First-principles data

## Sn2Zn2S3Se (space group No. 156)
SCAN results
mean atomic volume: 26.4 Å³/atom

## La3MgIn3 (space group No. 12)
r2SCAN meta-GGA results
mean atomic volume: 31.2 Å³/atom

## Y3NiRu2 (space group No. 123)
r2SCAN meta-GGA results
mean atomic volume: 19.4 Å³/atom

## PdCrSe4 (space group No. 12)
r2SCAN+rVV10 results
mean atomic volume: 20.3 Å³/atom

## CaY2O4 (space group No. 227)
DFT-LDA results
mean atomic volume: 15.1 Å³/atom

## beta-ZnCl2 (space group No. 14)
r2SCAN+rVV10 results
mean atomic volume: 23.9 Å³/atom
experimental value: volume = 25.10 Å³/atom (diffraction)

## Hf3InB (space group No. 221)
HSE06 hybrid DFT results
mean atomic volume: 19.4 Å³/atom

## Ni13Ir3 (space group No. 38)
r2SCAN meta-GGA results
mean atomic volume: 11.4 Å³/atom

## CaCu2In (space group No. 51)
r2SCAN meta-GGA results
mean atomic volume: 19.1 Å³/atom

## Mg2Pb2SnS5 (space group No. 160), under uniaxial strain of +2.4% in the [0001] direction
HSE06 hybrid DFT results
mean atomic volume: 22.7 Å³/atom

## Na3Sr3P2Sb (space group No. 189)
r2SCAN meta-GGA results
mean atomic volume: 27.3 Å³/atom

## In2AlGaP2Sb2 (space group No. 6)
AM05 results
mean atomic volume: 27.0 Å³/atom